compound	space group	case	functional	remark	result	experimental value
orthorhombic K2PtS2(001) grown on monoclinic TaON(100)	-	-	r²SCAN+rVV10	-	work of separation W_sep 0.622 J m⁻²; closest atomic contact across the interface 2.62 Å; interface dipole potential -2.96 eV	-
PbTe4Y2	#62	no spin	r²SCAN+rVV10	-	E_f -1.3 eV atom⁻¹	-
Bi2CuO4	I4/mmm	(100) surface, 9.8 Å film	r2SCAN meta-GGA	-	E_vac − E_F 4.7 eV	Bi2CuO4 (P4/ncc): work function 5.79 eV (film, UPS secondary-electron cutoff)
AuCuO4Y2	#187	-	r2SCAN meta-GGA	signs depend on the cell's orientation	electronic contribution to the Pockels coefficient r22 -0.18 pm/V	-
GeSeTe	-	sheet, +1% biaxial strain in its plane	DFT (PBEsol)	doubtful	E_vac − E_F 5.2 eV	-
Hf3NiAu2Zn3	P-62m	-	r2SCAN meta-GGA	-	size of the Ni NMR quadrupolar coupling C_Q 1.71 MHz; highest nuclear quadrupole resonance frequency of nickel 0.853 MHz; electric field gradient V_zz at Zn 1.42 ×10²¹ V/m²; EFG asymmetry (Zn) 0.97; size of the Zn NMR quadrupolar coupling C_Q 4.19 MHz; highest nuclear quadrupole resonance frequency of zinc 1.11 MHz	-
Bi3GaO6	Cmc21	-	r²SCAN shifted to the HSE06 gap + SOC	-	static refractive index n(0) 2.39; high-frequency relative permittivity 5.71; refractive index n (λ = 589 nm) 2.53; birefringence Δn at long wavelengths 0.058; optical birefringence at 589 nm 0.064; Abbe no. 12	-
FeGe2O9Sr3	#164	-	r²SCAN+U	-	bulk modulus B 162 GPa	-
AgIrO6Sr2	#2	-	r2SCAN meta-GGA	-	shear modulus 27.4 GPa; E-modulus 75.2 GPa; ν 0.37; ρ_calc 6.91 g cm⁻³; bulk modulus B 92.2 GPa; Ranganathan–Ostoja-Starzewski anisotropy index 3.3	-
F7PbSb	#2	-	HSE06+BSE	-	exciton binding energy (lowest direct state) 1.123 eV; index of refraction n at a wavelength of 589 nm accounting for electron-hole attraction 1.739	-
BNi4Zr	#191	-	r2SCAN meta-GGA	-	real part of the relative permittivity at 633 nm -7.8; imaginary permittivity ε″ at 633 nm 23	-
As2NbNi7	#139	-	r2SCAN meta-GGA	-	volume-specific absorption cross-section σ_abs/V of a small sphere in H₂O (400–700 nm) 13 μm²/μm³; volume-specific absorption cross-section σ_abs/V of a small sphere in H₂O (700–1350 nm) 3.4 μm²/μm³	-